According to PBEsol, CaHgO2 [R-3m] has a volume of 17.2 Å³ per atom.
At the r2SCAN level, a neutral Mo-on-W antisite defect in ordered W$_{0.5}$Mo$_{0.5}$O$_3$ [P4mm, No. 99] (32-site supercell, all Δμ = 0 relative to the elemental phases) (remark: doubtful) shows a formation energy of 0.86 eV.
At the r2SCAN level, LiMgIn$_4$ [I4/mcm, No. 140] shows a formation energy of -0.11 eV per atom.
When NaF (NaCl structure, Fm-3m) at ambient pressure is measured, the band gap is 11.6 eV. According to revPBE, rock-salt NaF [Fm-3m] (at 3 GPa) has a theoretical smallest direct gap of 6.481 eV.
At the PET-OMat-S (machine-learned potential) level, ordered Si$_{0.5}$Ge$_{0.5}$ [P-6m2, No. 187] (ε_[11-20] = +0.8%, uniaxial) shows a lowest optical phonon at the zone centre (negative if imaginary) of 51.32 cm⁻¹.
According to r²SCAN+rVV10, MnPS3 [C2/m] has a net magnetic moment of 0.00 μB per atom.
At the r²SCAN+rVV10 level, Ra$_2$PI [R-3m, No. 166] shows a density of 5.81 g/cm³ and a cohesive energy of 3.66 eV/atom.
At the HSE06 level, Tl$_2$CdF$_4$ [Pbam, No. 55] shows a theoretical least direct gap of 3.18 eV.
At the PBE level, Cs$_3$CoCl$_5$ [I4/mcm, No. 140] shows a density of 3.22 g/cm³, an energy above competing phases of 0 meV/atom and a cohesive energy of 3.21 eV/atom.
According to GW (G0W0 from PBE), TiSiO4 [I-4m2] has a theoretical smallest direct gap of 4.417 eV.
Experiment gives BN (F-43m) at ambient pressure a volume of 5.91 Å³/atom (diffraction). At the r2SCAN level, BN [F-43m, No. 216] (P = 2 GPa) shows a volume of 5.9 Å³ per atom.
At the r2SCAN level, B2 NiZn shows a density of states within about 0.2 eV of the Fermi level of 0.565 states/eV per atom and a mean Fermi velocity of 4.546 10⁵ m/s.
At the r²SCAN+rVV10 level, K$_3$Ca$_2$Y$_3$Se$_8$ [Pm, No. 6] (gap: HSE06, wavelength: 589, thickness: 500) shows a theoretical Kane energy of the transition across the least direct gap of 0.00 eV.
At the PBE level, ZrTi2O3 [P-62m] shows a net magnetic moment of 0.00 μB per atom.
According to r2SCAN, Li5V3O8 [C2] has a density of 3.86 g/cm³, an energy above competing phases of 51 meV/atom and a cohesive energy of 5.31 eV/atom.
According to PBEsol, ordered Cd$_{0.5}$Mg$_{0.5}$S$_{0.5}$Se$_{0.5}$ [P3m1, No. 156] (remark: without LO-TO splitting) has a highest zone-center phonon frequency of 331 cm⁻¹.
At the r²SCAN+rVV10 level, Ba2AgO2Br [R-3m] shows a volume of 26.6 Å³ per atom.
According to HSE06+D3, NaPS$_2$ [P2$_1$/m, No. 11] has a formation energy of -0.71 eV per atom.
According to r2SCAN, Li$_2$ThN$_2$ [P-3m1, No. 164] has a formation energy of -1.21 eV per atom.
At the PBEsol0 level, GaBAs2 [P-4m2] shows a theoretical smallest direct gap of 1.926 eV.
At the r2SCAN level, Y$_4$PdAg$_3$ [Im-3m, No. 229] shows a net magnetic moment of 0.00 μB per atom.
According to r2SCAN, Ba2Hg [P4/mmm] has a formation energy of -0.41 eV per atom.
When PbHfO3 (perovskite, Pbam) is measured, the band gap is 3.4 eV (optical measurement). According to HSE06, cubic perovskite PbHfO$_3$ has a theoretical least direct gap of 3.50 eV.
According to PBE, Cs$_2$Hg [Fm-3m, No. 225] has a net magnetic moment of 0.00 μB per atom.